DFT results

| compound | space group | case | method | volume [Å³/atom] | lab value |
|---|---|---|---|---|---|
| SnPt3Te8 | P-3m1 | +1% biaxial strain in the (0001) plane | rev-vdW-DF2 | 27 | - |
| (Co0.75Rh0.25)2Si | Pnma | random solid solution | r2SCAN meta-GGA | 11 | - |
| Cr2Mn | Cmcm | under biaxial strain of -1.6% in the (010) plane | r²SCAN+rVV10 | 11 | - |
| Am6ZrO12 | R-3 | - | r2SCAN meta-GGA | 15 | - |
| Ra2GdCu2CoO7 | Pmmm | - | r²SCAN+U | 14 | - |
| Cs4BeBi2 | R-3m | - | DFT-LDA | 47 | - |
| MoRe8 | I4/mmm | - | DFT (PBEsol) | 15 | - |
| YSiGe | P6/mmm | (4+4) SL | r²SCAN+D3(BJ)+SOC | 20 | - |
| Ti3Ru4In | R-3m | - | r2SCAN meta-GGA | 15 | - |
| Ti2TaNbCu8 | C2/m | +2% biaxial strain in the (010) plane | HISS | 14 | - |
| Rb2CuCl4·2H2O | P42/mnm | - | r²SCAN+U | 18 | volume 17.81 Å³/atom (diffraction) |
| Cd2SeTe | I-42d | - | SevenNet-l3i5 (machine-learned potential) | 33 | - |
| Ca3BN2I3 | R32 | - | r²SCAN+rVV10 | 27 | - |
| Cs4Au2PAs | Amm2 | - | r2SCAN meta-GGA | 36 | - |
| Hf6NbSn2 | P-62m | - | r2SCAN meta-GGA | 22 | - |
| ThPt2Sn | P63/mmc | - | r2SCAN meta-GGA | 22 | - |